DFT results

formula; space group; case; functional; remark; magnetic moment [μB per atom]; experimental value
NaIn2Ga; Pnma; -; r2SCAN+rVV10; -; 0.00; -
HfRhCoGa; F-43m, No. 216; [110]–[001] shear strain: +3.6%; rMS-RPBEl; -; 0.25; -
MgCu2-type BaPd2; -; -; r2SCAN meta-GGA; -; 0.00; -
SrPdIn4; Cmcm; -; r2SCAN meta-GGA; -; 0.00; -
Pt4PdNi; Cmmm, No. 65; -; DFT (PBEsol); -; 0.18; -
Cu24Ta7PSe32; P-43m, No. 215; -; r2SCANh; -; 0.00; -
alpha-Ta5Si3; I4/mcm; -; DFT (PBEsol); -; 0.00; -
Cu3O2(AsO4); Cmc2_1, No. 36; -; r2SCAN meta-GGA; -; 0.00; -
Sr2Fe2Bi2N; C2/m, No. 12; -; DFT (PBEsol); not the ground state; 0.15; -
KW2O2Br6; Immm, No. 71; -; r2SCAN+U+rVV10; -; 0.00; -
CrNiRhIr; Pmm2, No. 25; -; r2SCAN meta-GGA; -; 0.14; -
FeSiP3O11; R-3c; -; r2SCAN+U; -; 0.00; -
Li2NiSc2O5; R3m, No. 160; -; r2SCAN meta-GGA; the magnetic order is undecided; 0.20; -
Ag2Mn2GeS6; C2/m, No. 12; -; r2SCAN meta-GGA; -; 0.00; -
Rb2WCl4F2; C2/m, No. 12; -; r2SCAN+U+rVV10; -; 0.00; -
CoTi2Se4; -; thin film exposing the (110) face, ~10 Å thick, outermost Se replaced by S; DFT (PBEsol); -; 0.13; -
CoNb3S6; P6_322, No. 182; -; r2SCAN meta-GGA; -; 0.00; -
Rb4CeAc3O8; R-3m; -; r2SCAN+U; -; 0.06; -
PrZnSbO; P4/nmm, No. 129; -; r2SCAN+rVV10; 4f moments left out; 0.00; -
BaSc2Si2O8; R-3, No. 148; -; r2SCAN meta-GGA; -; 0.00; -
CuFe2Cl6; Cc, No. 9; -; r2SCAN+U+rVV10; -; 0.00; -
niobium monoxide; P4/m, No. 83; -; r2SCAN meta-GGA; the magnetic order is undecided; 0.07; -
Ba4Si3Br2; P2_1/c, No. 14; -; r2SCAN+rVV10; -; 0.00; -
Fe2PtPdSiGe; P4mm; 1 + 1 superlattice; PBEsol+SOC; -; 0.61; -
La5GaSn2; I4/mcm, No. 140; -; r2SCAN meta-GGA; -; 0.34; -
V3S4Se2; P3m1, No. 156; -; DFT-LDA; -; 0.16; -
CdZn2S3; Cmc2_1, No. 36; -; HSE06 hybrid DFT; -; 0.00; -
Ti11Co4In9; Cmmm, No. 65; -; r2SCAN meta-GGA; -; 0.00; -
Mn2Ga5; P4/mbm, No. 127; under biaxial strain of +2.4% in the (110) plane; HSE06 hybrid DFT; -; 0.96; unstrained Mn2Ga5 (P4/mbm): saturation moment per atom = 0.3871 μB (magnetisation measurement)
Rb2NbCl6; I4/mmm, No. 139; -; r2SCAN+rVV10; -; 0.00; -
La2Mn2Ge2N; C2/m; -; r2SCAN meta-GGA; -; 0.00; -
NiSi2S5; Cmcm, No. 63; -; r2SCAN+rVV10; -; 0.00; -